Calculated properties

At the r2SCAN+rVV10 level, C4H11AuBIN2 (P-1) shows a number of electrons in occupied 2p states per N atom of 3.0, a VBM-referenced center of mass of the occupied N 2p partial DOS of -6.42 eV, a number of electrons in occupied 1s states per H atom of 0.7, a VBM-referenced center of mass of the occupied H 1s partial DOS of -5.77 eV, a number of electrons in occupied 5d states per Au atom of 9.6 and a VBM-referenced center of mass of the occupied Au 5d partial DOS of -3.49 eV. According to r2SCAN+D4, TiSb2 (I4/mcm) has an average volume per atom of 21.4 Å³/atom. In the lab, it shows a volume of 21.51 Å³/atom (293 K, diffraction). According to r2SCAN+U shifted to the HSE06 gap, CaNiNpO6 (C2/c) has a theoretical absorption onset energy minus bandgap of 0.08 eV, an optical absorption edge at 10 μm⁻¹ (direct transitions only) of 2.96 eV, a direct absorption coefficient at 589 nm of 0.00 per μm and an ideal solar cell efficiency for a 0.5 μm thick absorber with direct absorption only of 12.5 %. At the r2SCAN with HSE06 band edges level, Al on Si's site in zinc-blende GeSi (F-43m) (in the growth that favours it most) shows a formation energy ΔE_f with the Fermi level at the center of the bandgap of 0.19 eV. At the r²SCAN level, La2ScPt3Ge4 (P-4m2) shows a plasma frequency of 3.55 eV, an RMS Fermi velocity of 5.01 ×10⁵ m/s, a ρλ of 21.1 ×10⁻¹⁶ Ω m², a ħω_p,min of 1.93 eV, a largest principal plasma frequency of 4.13 eV and a resistivity × MFP along the best axis of 16.2 ×10⁻¹⁶ Ω m². According to r2SCAN+rVV10, RbTlNpBr6 (P-31c) has a density-of-states mass of conduction electrons of 11 m_0, an effective density of states for electrons at room temperature of 8.8e+20 per cm³, an E(next same-spin CB) − E(lowest CB) of 0.00 eV, an E_CBM(opposite spin) − E_CBM of 0.63 eV, a hole eff. mass of 5.6 m_0 and a valence band DOS mass of 7.1 m_0. According to r²SCAN, Mn3SnN antiperovskite has a minimum swap energy ΔE_swap over pairs of unlike atoms of 2.95 eV. At the r2SCAN+U level, K2UMoO6 (I4/mmm) shows an absolute value of the nuclear quadrupole coupling constant of molybdenum of 3.81 MHz and a frequency of the uppermost Mo NQR line of 1.14 MHz.